Within r2SCAN+rVV10, La4Bi2Te [I-42d, no. 122] is found to have an interband part of Im ε(ω) at a photon energy of 3 eV of 9.5 and an interband part of Im ε(ω) at a photon energy of 5 eV of 9.8.
Within r2SCAN+rVV10, Mo2Sb2O11 [R-3m, no. 166] is found to have an in-plane (ab) electron effective mass of 0.70 m_e.
Pd2AuTe6 [P-31m] (+1.2% biaxial strain in the (0001) plane) was studied in GGA-PBEsol, where its V/N equals 24.6 A^3/atom.
ordered Rb0.5K0.5BaP [P-4m2, no. 115] was studied in HSE, where its theoretical minimum direct band gap equals 1.679 eV, its polycrystalline shear modulus in the Voigt-Reuss-Hill approximation equals 11.45 GPa, its VRH-averaged elastic modulus E equals 29.82 GPa, its elastic stiffness coefficient c11 equals 39.79 GPa, its elastic stiffness coefficient c12 equals 22.34 GPa and its elastic stiffness coefficient c13 equals 13.17 GPa.
Within r²SCAN, Cs2K2TeO5 [P42/mnm, no. 136] is found to have a 5p orbital population per Te atom (occupied states) of 1.4, a tellurium 5p band centre (filled states only, valence band top at zero) of -4.35 eV, a 2p orbital population per O atom (occupied states) of 5.1 and an oxygen 2p band centre (filled states only, valence band top at zero) of -1.73 eV.
Within r²SCAN, Mg2Pd [Fd-3m, no. 227] is found to have a bulk resistivity at room temperature of 17.0 μΩ·cm.
Within HSE, ordered Mg0.5Cd0.5Se0.5S0.5 [R3m, no. 160] is found to have a theoretical VBM–CBM gap of 2.34 eV.
Ba2MnPt3Sb4 [P-4m2, no. 115] was studied in HSE, where its theoretical VBM–CBM gap equals 0.00 eV.
Within r²SCAN, the Ba2Nb5O9(1 0 1) surface [P4/mmm, no. 123] (half a layer of Nb2O2 termination above half a layer of O and BaNbO and, on the other side, half a layer of O termination above half a layer of Nb2O2, 2 O and BaNbO) is found to have an averaged surface energy E_surf of 1.67 J/m² and an average tensile surface stress (τ11 + τ22)/2 of 1.6 N/m.
As measured, NiO (Fm-3m) has a volume of 9.08 Å³/atom (diffraction). B2 nickel oxide was studied in SCAN+rVV10 (remark: not the ground state), where its V/N equals 8.6 A^3/atom.
Within r2SCAN+rVV10, Rb2LiLuSb2 [Ibam] is found to have a Vzz(Rb) of -0.86 ×10²¹ V/m², a Rb quadrupolar asymmetry parameter ηQ of 0.47, a magnitude of the Rb quadrupole coupling constant of 2.79 MHz, a Rb NQR frequency ν_NQR (highest line) of 1.44 MHz, a Vzz(Li) of 0.066 ×10²¹ V/m² and a Li quadrupolar asymmetry parameter ηQ of 0.66.
Within r2SCAN+rVV10, ordered Ba1.5Ca0.5Pd [C2/m, no. 12] is found to have a bulk resistivity times mean free path along the axis where the product is largest of 64.2 ×10⁻¹⁶ Ω m².
Within r²SCAN, the (110) surface of ZrTi2Mn [P4/mmm] (6.4 Å film) is found to have a theoretical VBM–CBM gap of 0.00 eV.
Ti2MnSi2 [Immm, no. 71] was studied in r²SCAN, where its paramagnetic Curie temperature θp equals -685 K, its energy span of the magnon dispersion equals 223 meV and its maximum magnon velocity v_max equals 78 km/s.
V(O) in PrInO3 (praseodymium indate) [Pnma, no. 62] (site 8d at 0.2 0.56 0.69, in the growth that favours it most) was studied in r2SCAN with HSE06 band edges (remark: further charges may be stable), where its energy of formation for net charge +2 with the electron chemical potential at the VBM equals -3.45 eV, its energy of formation for net charge +1 with the electron chemical potential at the VBM equals -0.90 eV and its energy of formation for net charge 0 with the electron chemical potential at the VBM equals 1.78 eV.
Within r2SCAN+U+rVV10, MoICl3 [Cc, no. 9] is found to have a Vzz(Mo) of -3.50 ×10²¹ V/m², a Mo quadrupolar asymmetry parameter ηQ of 0.68, a magnitude of the Mo quadrupole coupling constant of 1.86 MHz, a Mo NQR frequency ν_NQR (highest line) of 0.519 MHz, a Vzz(I) of -16.7 ×10²¹ V/m² and an I quadrupolar asymmetry parameter ηQ of 0.90.
Within Boltzmann equation in r2SCAN, ordered CdSe0.5S0.5 [Pna21, no. 33] is found to have a relative coherence contribution to the lattice thermal conductivity at 300 K (BTE, r2SCAN) of 1.78 %, a lattice thermal conductivity anisotropy ratio κ_max/κ_min at 300 K (BTE, r2SCAN) of 1.11, a lowest directional κL at 300 K (r2SCAN, phonon BTE) of 6.69 W/m·K, a mean ratio of phonon line width to phonon frequency at 300 K (DFT-BTE, r2SCAN) of 2.22 %, a lattice thermal conductivity (κxx + κyy + κzz)/3 at 300 K (r2SCAN, BTE) of 7.09 W/m·K and an isotropically averaged lattice contribution to the thermal conductivity for a crystallite size of 50 nm at 300 K (DFT, r2SCAN) of 2 W/m·K.
Hf3Zr3GaBi2 [P-62m] was studied in r²SCAN, where its E_f equals -0.39 eV atom⁻¹.
stannite-type copper zinc silicon sulfide was studied in r²SCAN, where its phonon contribution to the Helmholtz free energy (T = 50 K) equals 44 meV atom⁻¹, its phonon contribution to the Helmholtz free energy (T = 100 K) equals 41 meV atom⁻¹, its phonon contribution to the Helmholtz free energy (T = 200 K) equals 26 meV atom⁻¹, its phonon contribution to the Helmholtz free energy (T = 298 K) equals 2 meV atom⁻¹, its phonon contribution to the Helmholtz free energy (T = 600 K) equals -114 meV atom⁻¹ and its phonon contribution to the Helmholtz free energy (T = 1000 K) equals -324 meV atom⁻¹.
L10 MnPd (+3% uniaxial strain along [001], other dimensions held) was studied in LDA, where its magnetic moment equals 0.00 μ_B/atom.
Within r2SCAN shifted to the HSE06 gap, TlLa2ScO6 [P21/c, no. 14] is found to have a n∞ of 2.11, a high-frequency relative permittivity of 4.46, a n at 589 nm of 2.16, a long-wavelength Δn of 0.041, a birefringence value (Δn) at λ = 589 nm of 0.044 and an Abbe coefficient of 30.
Within r2SCAN+rVV10, Au2SnTe3 [P-3m1] is found to have an average Bader volume of Au of 23.4 Å^3, an average Bader volume of Sn of 22.9 Å^3 and an average Bader volume of Te of 28.3 Å^3.
Within GAM, ordered BeCd0.5Zn0.5O2 [P3m1, no. 156] is found to have a lowest optical-branch frequency at the BZ center (negative for an imaginary mode) of 49.14 cm⁻¹.
ScIn3F6 [I4/m, no. 87] was studied in r²SCAN, where its Vzz(Sc) equals -0.131 ×10²¹ V/m², its Sc quadrupolar asymmetry parameter ηQ equals 0.00, its magnitude of the Sc quadrupole coupling constant equals 0.697 MHz and its Sc NQR frequency ν_NQR (highest line) equals 0.149 MHz.
Within r2SCAN+U+rVV10, Mn2VO9 [P21] is found to have a maximum spin moment within an atomic sphere of 0.75 μB and a relative energy of the lowest-lying non-altermagnetic spin structure (lowest altermagnet taken as zero) of -30 meV per magnetic atom.
B1 lanthanum antimonide was studied in r2SCAN + spin-orbit coupling (remark: The undoped crystal's own electrons and holes change the coefficient by 10 μV/K or more up to 10²⁰ per cm³ at 300 K, up to 10²⁰ at 600 K and up to 10²⁰ at 900 K, and the second set's often at heavier doping and lower temperature too. Those values, of which some even have their sign reversed, hang on the overlap, and on giving electrons and holes the same relaxation time. r2SCAN can close a real gap. HSE06 gives these bands no gap), where its relaxation-time-normalized electrical conductivity of the undoped crystal at 300 K equals 29 ×10¹⁸ per Ω m s, its relaxation-time-normalized electrical conductivity of the undoped crystal at 600 K equals 31 ×10¹⁸ per Ω m s and its relaxation-time-normalized electrical conductivity of the undoped crystal at 900 K equals 35 ×10¹⁸ per Ω m s.
Rb4GaBr5 [I4, no. 79] was studied in HSE, where its theoretical VBM–CBM gap equals 4.38 eV.
Within r²SCAN, TaNb6Sb [Pm-3, no. 200] is found to have a distance between nearest niobium atoms of 2.57 angstrom, a closest Ta–Nb contact distance of 2.94 angstrom and a closest Nb–Sb contact distance of 2.97 angstrom.
Within r2SCAN+rVV10, NaLiPo [P4/nmm, no. 129] is found to have an elastic constant C11 of 49.0 GPa, an elastic constant C12 of 5.9 GPa, an elastic constant C13 of 14.3 GPa, an elastic constant C33 of 38.0 GPa, an elastic constant C44 of 13.2 GPa and an elastic constant C66 of 11.5 GPa.
Within r²SCAN, a dilute Cr solute in MnPt [P4/mmm] (remark: it replaces Mn) is found to have a solution energy at the solubility limit of -0.25 eV, a volume change of -0.2 Å³ per solute atom and a solute magnetic moment of 3.4 μB.
o-phosphorus pentoxide was studied in r²SCAN (remark: signs depend on the cell's orientation), where its linear EO (Pockels) coefficient r42 equals -1.46 pm/V, its linear EO (Pockels) coefficient r51 equals -1.35 pm/V, its linear EO (Pockels) coefficient r33 equals -0.75 pm/V, its linear EO (Pockels) coefficient r13 equals 0.10 pm/V and its linear EO (Pockels) coefficient r23 equals -0.03 pm/V.
V(O) in Na2BeSiO4 [P21/c, no. 14] (site 4e at 0.06 0.24 0.38) was studied in r2SCAN with HSE06 band edges (remark: further charges may be stable), where its ZPL position for electron capture by a center of charge +1 equals 3.46 eV, its reorganisation energy λ for electron capture by a centre of charge +1 equals 1.48 eV, its avg. phonon energy (e⁻ capture at q = +1) equals 71 meV, its Huang–Rhys factor (lower bound) for electron capture in the +1 charge state equals 20.8, its classical electron capture barrier for charge state +1 equals 0.66 eV and its free-to-bound emission peak (radiative electron capture, initial q = +1) equals 1.97 eV.